Simulation summary

r2SCAN gives rhombohedral Bi6AmO12 (bismuth americium oxide) in R-3 an effective density of valence states at 300 K of 2.3e+20 per cm³, a distance to the next valence band of its spin of 0.00 eV and a distance to the valence top of the other spin of 0.25 eV.

r2SCAN gives orthorhombic Ca2Ga3Ge (calcium gallium germanide) in Pmm2 a states at the Fermi level per eV per atom of its element (Ca 3d) of 0.31, a states at the Fermi level per eV per atom of its element (Ga 4s) of 0.009, a states at the Fermi level per eV per atom of its element (Ga 4p) of 0.21, a states at the Fermi level per eV per atom of its element (Ge 4s) of 0.019 and a states at the Fermi level per eV per atom of its element (Ge 4p) of 0.14.

HSE06 predicts that monoclinic AlTe2 (aluminum telluride) in C2/m has a theoretical band gap of 0.86 eV.

r²SCAN+rVV10 predicts that Ag(111) deposited on CaF2(111) has a shortest distance across of 2.69 Å and an interface dipole of 0.680 eV.

r2SCAN gives tetragonal Ba5B4TeO14 in P4/mnc a mean Bader charge (Ba) of 1.64 e, a mean Bader charge (B) of 2.40 e, a mean Bader charge (Te) of 3.40 e and a mean Bader charge (O) of -1.51 e.

HSE06 predicts that monoclinic Sr2WO5 (strontium tungsten oxide) in C2/m has a theoretical least direct gap of 4.16 eV, a density of 6.72 g/cm³ and an energy above competing phases of -5 meV/atom. Experimentally, Sr2WO5 (Pna21) has a band gap of 4.0 eV (powder, UV-vis diffuse reflectance).

r2SCAN predicts that tetragonal MgAlON in P4/mmm has a formation energy of -2.11 eV per atom.

HSE06 predicts that Co replacing Cu (Co_Cu) in tetragonal CaCuN (calcium copper nitride) in P42/mmc has a transition level above valence band (+1/0) of 0.43 eV and a transition level below conduction band (+1/0) of 0.96 eV.